First-principles data

orthorhombic LiReO₄ (lithium perrhenate) in Fdd2, orthorhombic was studied in r²SCAN+U, where its density equals 3.48 g/cm³ and its energy above competing phases equals 21 meV/atom. In experiments on LiReO4 (phase not stated), the density is 4.61 g/cm³.
LiAgMgS2 in P2/m was studied in DFT-PBE, where its energy of formation equals -0.93 eV/atom.
Within r²SCAN+rVV10, BiOsO4 in C2/c is found to have an energy of formation of -1.29 eV/atom.
Within DFT-r2SCAN, B2 PdCu in Pm-3m, cubic (+3% biaxial (110) strain at constant perpendicular cell length) (remark: doubtful) is found to have a density of states within about 0.2 eV of the Fermi level of 0.572 states/eV per atom.
Within DFT-PBEsol, rhombohedral Ba₂PbHfO₆ in R-3, rhombohedral is found to have a volume of 14.9 Å³/atom.
tetragonal CsCoO₂ in I-42d, tetragonal was studied in r²SCAN linear response, Monte Carlo, where its Néel temperature by linear response equals 585 K. As measured, CsCoO2 (Cmce) has a Néel temperature of 423.7 K (by muon-spin relaxation).
Within a learned potential, on slabs that it relaxed and DFT didn't, hexagonal Sr₂Ir₂I in P-6m2, hexagonal (face: (0 0 1)) is found to have a mean surface energy of the equilibrium shape, from slabs that a learned potential relaxed and DFT didn't of 0.75 J/m², a share of the equilibrium shape on its main form of face, from slabs that a learned potential relaxed and DFT didn't of 37 %, a flatness of the equilibrium shape, from slabs that a learned potential relaxed and DFT didn't of 2.06, an elongation of the equilibrium shape, from slabs that a learned potential relaxed and DFT didn't of 1, a sphericity of the equilibrium shape, from slabs that a learned potential relaxed and DFT didn't of 0.87 and a share of the equilibrium shape on {001}, from slabs that a learned potential relaxed and DFT didn't of 37 %.
Within r²SCAN+rVV10, rhombohedral ScHBr in R-3m, rhombohedral is found to have a density of 4.08 g/cm³, an energy above competing phases of -63 meV/atom, a cohesive energy of 4.02 eV/atom and a states at Fermi level of 0.15 per eV per atom.
orthorhombic NaAcRe₂O₆ in Pmma, orthorhombic was studied in DFT-r2SCAN, where its density equals 9.51 g/cm³, its energy above competing phases equals 121 meV/atom and its cohesive energy equals 5.85 eV/atom.
tetragonal ordered Sn₀.₅Ge₀.₅C₃ in P-42m, tetragonal was studied in DFT-PBE, where its volume equals 9.6 Å³/atom.
tetragonal Pd₃As in I-4, tetragonal was studied in DFT-r2SCAN, where its energy of formation equals -0.37 eV/atom.
cubic NbP (niobium phosphide) in Fm-3m, cubic was studied in DFT-r2SCAN, where its net moment equals 0.00 μB/atom.
Within r²SCAN+rVV10, rhombohedral SbBr₃ (antimony tribromide) in R-3c, rhombohedral is found to have a quadrupole coupling of ¹²¹Sb of 0.43 mm/s.
orthorhombic RbSm₂CuS₄ in Cmcm, orthorhombic was studied in PBEsol, harmonic, where its top of the phonon spectrum by PBEsol equals 331 cm⁻¹, its most imaginary phonon (negative, or 0 if there is none) by PBEsol equals 0 cm⁻¹, its lowest optical phonon at Γ (negative if imaginary) by PBEsol equals 39 cm⁻¹, its mean frequency of Rb's vibrations by PBEsol equals 84 cm⁻¹, its root-mean-square displacement of Rb along one axis at 298 K by PBEsol equals 0.123 Å and its root-mean-square displacement of Rb along one axis at 0 K by PBEsol equals 0.0504 Å.
Within DFT-r2SCAN, BaZn4Al4 in F-43m is found to have an energy of formation of -0.08 eV/atom.
Within DFT-PBE, CaBeF4 in I41/a is found to have an energy of formation of -3.58 eV/atom.